Calculated properties

Within DFT (LDA), Rb4Li2BiSb (space group Amm2) is found to have a formation energy of -0.49 eV/atom.

Within r2SCAN+rVV10, Rb₂AuBi (space group Cmcm) is found to have a formation energy of -0.48 eV/atom.

Within r2SCAN+D4, Sr₂OPo (space group P4/nmm) is found to have a formation energy of -2.40 eV/atom.

Mg₅Ni₉P₇ (space group P6̄) was studied in DFT-r2SCAN, where its formation energy equals -0.64 eV/atom.

Within PET-OMat-S (machine-learned potential), Sc₃C₂ (space group R3̄c) is found to have a formation energy of -0.48 eV/atom.

Within r2SCAN+rVV10, C₁₂H₁₆Cl₄N₂O₆Pd (space group P1̄) is found to have a formation energy of -0.53 eV/atom.

Li₂LuAlO₄ (space group I4̄2m) was studied in WC (remark: doubtful: it includes the strain energy of another functional's geometry), where its formation energy equals -2.93 eV/atom.

NbVS₃Te (space group P3m1) was studied in rVV10, where its formation energy equals -0.89 eV/atom.

Mg₃Pd₄Si (space group I4/mmm) was studied in r2SCAN+rVV10, where its formation energy equals -0.67 eV/atom.

CaHoV₂O₆ (space group Pc) was studied in r2SCAN+U, where its formation energy equals -3.14 eV/atom.

Sb₃Te₅ (space group P3̄m1) was studied in r2SCAN+rVV10, where its formation energy equals -0.12 eV/atom.

Within DFT-r2SCAN, a random substitutional alloy of TiN₀.₅C₀.₅ (space group Fm3̄m) is found to have a formation energy of -1.50 eV/atom.

Measurements on TaMn2 (P63/mmc) find a formation enthalpy of -43.51 kJ/mol (C14 Laves, MgZn2-type, high-temperature direct synthesis calorimetry). Within DFT-PBE, TaMn₂ (space group P6₃/mmc) is found to have a formation energy of -0.22 eV/atom.

Au₅Bi (space group Cmmm) was studied in DFT-r2SCAN, where its formation energy equals 0.09 eV/atom.

Hf3Rh2CuGaAl2 (space group Amm2) was studied in DFT-HSE06 (remark: doubtful: it includes the strain energy of another functional's geometry), where its formation energy equals -0.83 eV/atom.

Mg₂Zn₃S₃Te₂ (space group R3m) was studied in AM05, where its formation energy equals -0.75 eV/atom.